CsRbSiSeS2 in C2/m | r2SCAN+rVV10 | electron eff. mass (20° off the (100) normal): 0.75 mₑ | electron effective mass along the b axis: 1.3 mₑ | electron effective mass m$_e$* at 20° from c: 4.4 mₑ
PdCuAu14 in P4/mmm | r²SCAN | ρλ along the worst axis: 11.3 ×10⁻¹⁶ Ω m²
Co$_2$V$_3$WP$_6$O$_{24}$ in P1 | r2SCAN+U | convex hull distance ΔE$_{hull}$: 28 meV/atom | theoretical density: 3.87 g cm⁻³
In$_2$Zn$_2$Sr$_3$Ge$_4$ in P$\bar{3}$m1 | r²SCAN | plasma energy: 0.98 eV | root mean square (RMS) electron velocity on the Fermi surface: 4.07 ×10⁵ m/s | interconnect figure of merit ρλ: 248 ×10⁻¹⁶ Ω m² | minimum plasma frequency: 0.51 eV | largest principal value of ω$_p$: 1.14 eV | electrical resistivity times electron mean free path (ρ·λ) for transport along the best axis: 198 ×10⁻¹⁶ Ω m²
SmIr2Si2 in I4/mmm | r²SCAN | bulk elastic modulus: 180 GPa
BiAgS$_2$ in R$\bar{3}$m | r2SCAN shifted to the HSE06 gap+SOC | computed offset of the absorption onset above the band gap: 0.68 eV | photon energy at which the direct absorption coefficient reaches 10 μm⁻¹: 1.64 eV | direct absorption coefficient at 589 nm: 34 per μm | limiting efficiency of a 0.5-micrometre-thick solar cell based on the direct absorption spectrum: 12.6 %
NpAcO$_4$ in C2/c | r2SCAN+U | avg. Bader charge (Ac): 2.32 e | avg. Bader charge (Np): 2.69 e | avg. Bader charge (O): -1.25 e
chalcopyrite SnCdP$_2$ | HSE | computed direct band gap: 1.14 eV; vs experiment: band gap 1.17 eV (chalcopyrite, 298 K, direct)
ZnSe$_3$O$_9$ in Cc | r²SCAN | Bader volume averaged over Zn sites: 8.9 Å3 | Bader volume averaged over Se sites: 11.4 Å3 | Bader volume averaged over O sites: 16.7 Å3
ZrPbO$_3$ in Imma | r²SCAN | average volume per atom: 14.2 Å^3/atom; vs experiment: ZrPbO3 (Pbam): volume 14.27 Å³/atom (100 K, diffraction)
Ir$_6$Ba$_7$O$_{19}$ in C2/m | r²SCAN (remark: In frozen waves, with the same functional and other k-points, the mode nearest to the one at 101i cm⁻¹ lies at 73i, so that frequency is doubtful) | modulus of volume elasticity: 110 GPa
Pb4Zr3TiO12 in I4mm, Pb migration by the vacancy mechanism, charge: 2, path: the easiest | r2SCAN on a learned potential's paths | diffusion barrier: 2.89 eV
Bi$_4$Pd$_4$Ba$_3$ in Immm | r2SCAN+rVV10 | computed band-gap energy: 0.00 eV
orthorhombic TiCaO$_3$ | TASK | computed energy difference ΔE$_g$ between the smallest direct and fundamental band gaps in TASK: 0.00 eV
GaCu$_5$Si in Cmcm | r²SCAN | σ$_{abs}$/V for a small spherical nanoparticle in water at λ = 400–700 nm: 15 μm²/μm³ | σ$_{abs}$/V for a small spherical nanoparticle in water at λ = 700–1350 nm: 3.8 μm²/μm³
6H-Ta$_2$Ba$_4$O$_9$ in P6$_3$/m | r²SCAN | zz component of the Ta electric-field-gradient tensor in its principal axis system: 16.6 ×10²¹ V/m² | EFG asymmetry (Ta): 0.00 | magnitude of e²qQ/h at the Ta site: 1273 MHz | highest Ta NQR frequency: 273 MHz
MgP3O9 in Cc | r2SCAN and HSE06 (remark: signs depend on the cell's orientation) | piezoelectric stress constant (e$_{11}$): -0.34 C m⁻² | piezoelectric stress constant (e$_{12}$): -0.48 C m⁻² | piezoelectric stress constant (e$_{13}$): -0.11 C m⁻² | piezoelectric stress constant (e$_{15}$): 0.11 C m⁻² | piezoelectric stress constant (e$_{24}$): 0.03 C m⁻² | piezoelectric stress constant (e$_{26}$): 0.05 C m⁻²
SiAsS in P$\bar{1}$, at 600 K | r2SCAN+rVV10 | 100 × F$_{cubic}$/F$_{harmonic}$ at classical thermal displacements: 21 | 4ph percentage of the scattering rate of heat-carrying modes: 19 | coherence contribution to lattice thermal conductivity in percent: 2
C2H8Cl3CuN in P-1 | r2SCAN+rVV10 | elastic modulus c$_{45}$: -1.0 GPa | elastic modulus c$_{46}$: 0.5 GPa | elastic modulus c$_{56}$: -3.7 GPa
Ta$_3$B$_2$ in P4/mbm, (301) facet | r²SCAN | surface energy γ: 3.54 J/m²
ZnAg$_3$Na$_3$Cl$_8$ in R$\bar{3}$m | r2SCAN shifted to the HSE06 gap | n$_o$(589 nm): 1.81 | refractive index n in the crystallographic c direction at λ = 589 nm: 1.78
Pd$_{14}$TaMg in P4/mmm | r²SCAN | zz component of the Mg electric-field-gradient tensor in its principal axis system: -0.10 ×10²¹ V/m² | EFG asymmetry (Mg): 0.00 | magnitude of e²qQ/h at the Mg site: 0.492 MHz | highest Mg NQR frequency: 0.148 MHz | zz component of the Ta electric-field-gradient tensor in its principal axis system: -5.83 ×10²¹ V/m² | EFG asymmetry (Ta): 0.00
ZnLi$_2$Sc$_3$ in P4/mmm | MACE-MPA-0 (machine-learned potential) | c$_{44}$: 32.22 GPa | Poisson's ratio (Voigt–Reuss–Hill average): 0.258 | aggregate compressional wave velocity V$_P$: 4.888 km/s | transverse sound velocity v$_t$ of the polycrystalline aggregate: 2.792 km/s | elastic-constant Debye temperature T$_D$: 339.0 K
Al2PSbO8 in Cmmm | HSE | average volume per atom: 9.0 Å^3/atom